{"compound": "wolframite-type FeVO4", "space_group": "P2/c", "observed": "FeVO4 (P-1): density 3650 kg/m³, or 3.65 g/cm³", "method": "r²SCAN+rVV10", "density [g/cc]": 4.85, "energy relative to competing phases [meV/atom]": -11, "cohesive energy (E_coh) [eV/atom]": 5.73}
{"compound": "AgNbF7", "space_group": "P1", "method": "r²SCAN", "remark": "the magnetic order is undecided", "total magnetic moment per atom [μB per atom]": 0.11}
{"compound": "wurtzite aluminium nitride", "space_group": "P6₃mc", "system": "ε_biax = -1% in the (0001) plane", "observed": "unstrained AlN (P63mc): a = 3.111, c = 4.98 Å; unstrained AlN (hexagonal, P63mc): density 3.26 g/cm³ (theoretical)", "method": "GGA-PBEsol", "cell length a [angstrom]": 3.084, "lattice parameter c [angstrom]": 5.018, "density [g/cc]": 3.294, "average nearest-neighbor distance ⟨d_NN⟩ [angstrom]": 1.881, "distance from nitrogen to the closest atom in its first coordination shell [angstrom]": 1.881, "distance from nitrogen to the furthest atom in its first coordination sphere [angstrom]": 1.901}
{"compound": "monoclinic Cd₄Mn₂Ba₃Sb₆", "space_group": "C2/m", "method": "r²SCAN+rVV10", "effective electron mass m_n* in the direction of lowest mass [m_e]": 0.30, "effective electron mass m_n* in the direction of largest mass [m_e]": 1.60, "m*_DOS,e [m_e]": 0.96, "energy of the next band above the CBM at the same k-point, relative to the CBM [eV]": 0.04, "minimum interband spacing to the next-higher band over near-edge electron states [eV]": 0.03, "energy separation between the CBM and the opposite-spin conduction band edge [eV]": 0.00}
{"compound": "cubic aluminium", "space_group": "Fm-3m", "system": "-1% uniaxial strain parallel to [001]", "observed": "unstrained Al (Fm-3m): plasma energy 14.76 eV (Drude fit to measurements, epsilon infinity taken as 1), plasma energy 15.1 eV (Drude plasma energy), plasma energy 15 eV, product of resistivity and mean free path 7.6 10⁻¹⁶ Ω m² (single crystal, by Fuchs' model, residual resistivity against thickness)", "method": "r²SCAN", "N(E) within ~0.2 eV of E_F [states/eV per atom]": 0.362, "Fermi-surface average of v_F [10⁵ m/s]": 14.96, "direction-averaged ω_p [eV]": 12.33, "ħω_p,ab [eV]": 12.38, "ħω_p,c [eV]": 12.23, "bulk resistivity × MFP, directional mean [10⁻¹⁶ Ω m²]": 5.387}
{"compound": "cubic Tb₂Sr₃Si₃O₁₂", "space_group": "Ia-3d", "method": "r²SCAN", "density [g/cc]": 5.33, "energy relative to competing phases [meV/atom]": 24}
{"compound": "zinc-blende BeS", "space_group": "F-43m", "method": "GGA-PBEsol", "remark": "without LO-TO splitting", "top zone-centre optical mode [cm⁻¹]": 575}
{"compound": "orthorhombic Cu₂BaO₄", "space_group": "Cmmm", "method": "r²SCAN", "density [g/cc]": 4.98, "cohesive energy (E_coh) [eV/atom]": 4.47}
{"compound": "orthorhombic Sr₂RaCl₆", "space_group": "Immm", "method": "r²SCAN+rVV10", "cell volume per atom [Å³/atom]": 30.2}
{"compound": "Ta4MoS10", "space_group": "Cm", "system": "sheet, 2 layers", "method": "PBE+D3(BJ)", "energy of cleavage [J/m²]": 0.58}
{"compound": "tetragonal Cu₂Ca₅O₄Cl₆", "space_group": "I4/mmm", "method": "r²SCAN+rVV10", "largest atomic magnetic moment [μB]": 0.50, "spontaneous magnetization [T]": 0.00, "ferromagnetic stabilization energy relative to the lowest competing magnetic order [meV per magnetic atom]": -82}
{"compound": "tetragonal Ni₂MnTa₆", "space_group": "I4/mcm", "method": "r²SCAN", "total magnetic moment per atom [μB per atom]": 0.00}
{"compound": "trigonal Ga₂Y₄Te₃", "space_group": "P-3m1", "method": "r²SCAN+rVV10", "total magnetic moment per atom [μB per atom]": 0.00}
{"compound": "half-Heusler RuZrSb", "method": "r²SCAN+rVV10", "density [g/cc]": 8.36, "energy relative to competing phases [meV/atom]": 80, "cohesive energy (E_coh) [eV/atom]": 5.81, "electronic density of states at the Fermi level N(E_F) [per eV per atom]": 1.31}
{"compound": "Au2Cu2InSn3", "space_group": "P3m1", "method": "GGA-PBEsol", "N(E) within ~0.4 eV of E_F [states/eV per atom]": 0.313}
{"compound": "ZnSiN2", "space_group": "P3m1", "method": "PBEsol+U", "lowest optical-branch frequency at the BZ center (negative for an imaginary mode) [cm⁻¹]": 170.2}